Simulation summary

formula; space group; case; theory; remark; result; experiment
cubic AuCu; Pm-3m; -; sX-LDA; -; volume 14.6 Å³/atom; AuCu (P4/mmm): volume = 14.39 Å³/atom (diffraction)
hexagonal La5AuSn3; P6_3/mcm; -; r2SCAN meta-GGA; -; formation energy -0.89 eV/atom; -
Y3TiFe8; R3m; -; r²SCAN+SOC; -; "orbital moments (spins along c, Ti) -0.022 μB; orbital moments (spins along a, Ti) -0.022 μB"; -
cubic Sr2NiTiO6; Fm-3m; -; r²SCAN+U; -; "elastic constant (C11) 332 GPa; elastic constant (C12) 111 GPa; elastic constant (C44) 124 GPa"; -
hexagonal BaAuGa; P6_3/mmc; -; r2SCAN meta-GGA; -; volume 28.5 Å³/atom; -
tetragonal CaHfZrIr2; I-4m2; -; GGA-PBEsol; -; theoretical band gap 0.00 eV; -
orthorhombic calcium gallate; Ama2; -; r2SCAN meta-GGA; has imaginary modes; "most imaginary phonon frequency -52 cm-1; highest phonon frequency 785 cm-1; highest longitudinal phonon frequency at gamma 775 cm-1"; -
TaAs2 (20-1) (C2/m) on MgAg (110) (Pm-3m); -; -; r²SCAN+rVV10; -; "work of separation 1.90 J/m²; shortest distance across 2.56 Å; contact potential 1.07 eV"; -
orthorhombic AgIn; Pmmn; -; r2SCAN meta-GGA; -; "elastic constant (C44) 15.1 GPa; elastic constant (C55) 1.7 GPa; elastic constant (C66) 7.9 GPa"; -
orthorhombic BiPt3O6; Cmmm; -; r2SCAN meta-GGA; -; resistivity times mean free path along worst axis 69.1 ×10⁻¹⁶ Ω m²; -
monoclinic ordered Mg0.2Cd0.8S0.6Te0.1Se0.3; Pm; at 2 GPa; HSEsol; -; theoretical band gap 1.64 eV; -
cubic Zn3BeSe4; P-43m; vacancy on the Zn sublattice, in the growth that favours it most; r²SCAN with HSE06 band edges; further charges may be stable; formation energy with Fermi level in mid gap 0.61 eV; -